Calculated properties

compound	space group	case	measured	method	remark	result
ordered In0.1875Ga0.75Al0.0625	P4/mmm	-	-	r2SCAN	-	ε′(633 nm) -52; imaginary part of the dielectric function at 633 nm 24
Mg3ZnO4	P-43m	Cu substituting for Zn, 1 in 4	-	PBEsol+SOC	-	net spin magnetisation per cell 0.991 μB; largest on-site spin moment 0.588 μB; largest single-atom μ_orb (magnitude) 0.432 μB
KMnS2	C2/c	-	-	HSE06	-	theoretical min. direct gap 1.52 eV
Sc5AsS4	Immm	-	-	r2SCAN	-	λe-ph 0.62; proportion of the total e-ph coupling strength λ carried by the three lowest-lying branches 30 %; critical temperature for superconductivity 3.5 K; superconducting critical temperature Tc (anisotropic calculation) 4.0 K; Tc^McMillan 3.9 K; critical temperature Tc estimated with the Allen–Dynes equation 4.0 K
C10H13N3O6	P1	-	-	r2SCAN+rVV10 shifted to the HSE06 gap	-	RI (long-wavelength limit) 1.69; optical dielectric constant 2.85; refractive index n (λ = 589 nm) 1.72; static electronic birefringence 0.278; birefringence (λ = 589 nm) 0.308; V-number 31
amorphous Hf2Si2O5N2	-	F on O's site, mean over sites	-	HSE06	this method failed its lab check in oxides; a learned potential made the glass; the carrier often lies away from the defect	(0/+) charge transition level above the VBM 3.70 eV; (0/+) charge transition level below the CBM 0.68 eV
intermetallic RuPt	P4/mmm	-	-	PBEsol	-	D(E) averaged from about 0.2 eV below to about 0.2 eV above EF 1.362 states/eV per atom; mean Fermi velocity ⟨vF⟩ 4.962 10⁵ m/s
barium palladium boride (Ba12Pd23B)	P3m1	-	-	r2SCAN	-	V/N 22.0 Å³/atom
magnesium cobalt manganese oxide (MgCo5MnO12)	P1	-	-	r2SCAN+U+rVV10	-	Bader volume averaged over Mg sites 4.8 Å3; Bader volume averaged over Co sites 6.9 Å3; Bader volume averaged over Mn sites 6.7 Å3; Bader volume averaged over O sites 11.8 Å3
NaCl3	R-3m	+1% uniaxial strain along [1-100]	-	HSE06	-	me* 0.75 m0
rhodium zinc antimonide (Rh4Zn3Sb)	I4/mmm	-	-	optB86b-vdW	-	theoretical bandgap energy 0.00 eV
Ba4LiSb3O12	Im-3m	-	-	r2SCAN	-	frequency of the strongest IR mode 251 cm^-1; absolute infrared intensity of the most intense band 7883 km/mol; summed IR intensity ΣI_IR 15598 km/mol; max. polar LO freq. 735 cm^-1
sodium beryllium chloride (NaBeCl3)	P-1	-	-	HSE06	-	theoretical bandgap energy 7.09 eV
Sr3Al2P4	C2/c	-	-	r2SCAN + SOC	-	electrical conductivity per relaxation time σ/τ of the undoped material at 900 K 0.00022 ×10¹⁸ per Ω m s
hafnium aluminum boride (Hf2AlB6)	P6/mmm	-	-	r2SCAN	-	position of the reflectivity dip 460 nm; minimum reflectance of the dip 42 %
cubic lanthanum orthoferrite	Pm-3m	-	LaFeO3 (orthorhombic perovskite, Pnma): ordered moment 4.6 μB (for Fe)	HSE06	-	largest on-site spin moment 4.157 μB